ZrSe2S in P21/m was studied in r²SCAN+rVV10, where its shear modulus G equals 19.0 GPa, its tensile modulus equals 48.6 GPa, its Poisson's ratio equals 0.28, its ρ_calc equals 4.97 g/cm^3, its K equals 32.9 GPa and its universal anisotropy index A^U equals 4.6.
Within r²SCAN+rVV10, CaSrLi2Cl6 in R3 is found to have a hole effective mass mh* in the (001) plane of 9.0 m_0 and a mh* along c of 1.7 m_0.
CeK2Te3O12 in R-3m was studied in r²SCAN, where its minimum tellurium–oxygen bond distance d_min equals 1.87 Å, its minimum cerium–oxygen bond distance d_min equals 2.22 Å and its minimum potassium–oxygen bond distance d_min equals 3.02 Å.
Within r²SCAN, CePuO4 in R-3m is found to have an E_above_hull of 0.0 meV per atom, an E_coh of 6.75 eV atom⁻¹, a ρ_calc of 9.36 g/cm^3 and a ΔHf (incl. SOC) of -3.646 eV atom⁻¹.
ZnCuRh6 in C2/m was studied in r²SCAN, where its volume-normalised absorption cross-section of a small spherical particle in water over 400–700 nm equals 8.3 μm²/μm³ and its volume-normalised absorption cross-section of a small spherical particle in water over 700–1350 nm equals 2.1 μm²/μm³.
Within r²SCAN+rVV10, a Cu(111) coating on Bi2O3(010) (bismite structure) (remark: this method failed a lab check: a work of adhesion's change between two substrates) is found to have an interfacial cleavage energy of 0.73 J m-2, a metal–substrate work of adhesion Wa (not exceeding 2σ_metal) of 0.73 J m-2 and an equilibrium contact angle of 127 deg.
Within HSE06, HgKSb in P63/mmc is found to have a theoretical VBM–CBM gap of 0.00 eV. Measurements on it find a band gap of 0.2 eV (roughly, an indirect gap, at 10 K, by angle-resolved photoemission, on a single crystal).
Cu2HfIn in Fm-3m was studied in r²SCAN, where its bandgap calculated with spin–orbit coupling (SOC) equals 0.00 eV.